compound; space group; system; theory; volume [Å³/atom]; experiment
zinc oxide; -; +2.4% biaxial strain in the (0001) plane; SevenNet-l3i5 (machine-learned potential); 12.7; unstrained ZnO (P63mc): volume 11.90 Å³/atom (293 K, diffraction)
rock-salt silver bromide; -; -; DFT-PBEsol; 22.8; volume 24.07 Å³/atom (diffraction)
KAu2; P6/mmm, hexagonal; -; DFT-PBEsol; 27.4; KAu2 (P63/mmc): volume 22.34 Å³/atom (diffraction)
Y6Co6Ni16Sn; Fm-3m, cubic; -; DFT-r2SCAN; 14.4; -
AgLa2CoO6; P21/c, monoclinic; -; DFT-PBE; 13.1; -
YZnON; P3m1; -; DFT-r2SCAN; 13.4; -
KNa3Pt2As4; Amm2, orthorhombic; -; DFT-r2SCAN; 23.6; -
NaB2CN; Pmma, orthorhombic; -; DFT-r2SCAN; 10.5; -
Mg2ZnIn; Fm-3m, cubic; -; DFT-r2SCAN; 20.0; -
PaTiAsH; P4/nmm, tetragonal; -; DFT-r2SCAN; 16.0; -
Zr2RuSi; P63/mmc, hexagonal; -; PET-MAD-S 1.6 (machine-learned potential); 19.1; -
KLiS; P4/nmm, tetragonal; -; PET-OMAD-S (machine-learned potential); 21.0; -